## Li2PtCl6 (R-3)
HSE06+D3 results
calculated min. direct gap: 3.59 eV
density: 3.85 g cm⁻³
formation energy ΔEcp relative to the most competing phases: -68 meV atom⁻¹

## Th3Zr2Pt5Sn5 (R3m)
HSE06 results
calculated min. direct gap: 1.33 eV

## Mn2AsBr (P-3m1)
r2SCAN+U+rVV10 results
calculated min. direct gap: 1.87 eV

## rhombohedral perovskite lanthanum aluminate
HSE06 results
calculated min. direct gap: 5.52 eV
density: 6.55 g cm⁻³
experiment: band gap = 5.6 eV (perovskite), density = 6.51 g/cm³ (rhombohedral perovskite)

## InAlSiO4 (P21/c)
r2SCANh results
calculated min. direct gap: 3.62 eV
density: 3.70 g cm⁻³

## Al2SiO2N2 (P21/m)
HSE06 results
calculated min. direct gap: 5.10 eV
experiment: Al2SiO2N2 (beta-sialon, P63/m): band gap = 5.0 eV (ceramic)

## Cs3RbBiH (Cmc21)
HSE06 results
calculated min. direct gap: 1.29 eV

## Rb2PtCl4F2 (I4/mmm)
HSE06 results
calculated min. direct gap: 3.22 eV

## GaAsO3 (P-1)
HSE06 results
calculated min. direct gap: 5.22 eV

## Ba2ScVO6 (Fm-3m)
HSE06 results
calculated min. direct gap: 2.77 eV

## Cs2BaF4 (Pbca)
HSE06 results
calculated min. direct gap: 7.18 eV
density: 4.16 g cm⁻³
formation energy ΔEcp relative to the most competing phases: 35 meV atom⁻¹

## K2ZnPdF6 (Fm-3m)
HSE06 results
calculated min. direct gap: 3.48 eV

## K5BiO4 (Cm)
HSE06 results
calculated min. direct gap: 2.47 eV

## tetragonal sodium thioantimonate (P-421c)
r2SCAN results
calculated min. direct gap: 2.43 eV

## alpha-SnO (P4/nmm)
HSE06 results
calculated min. direct gap: 2.68 eV
calculated electronic band gap Eg with SOC included: 0.74 eV
density: 6.17 g cm⁻³
formation energy ΔEcp relative to the most competing phases: 53 meV atom⁻¹
experiment: smallest direct gap = 2.27 eV, band gap = 0.7 eV, density = 6.45 g/cm³ (given as specific gravity)

## ZnGaSbTe (Cm)
HSE06 results
calculated min. direct gap: 1.38 eV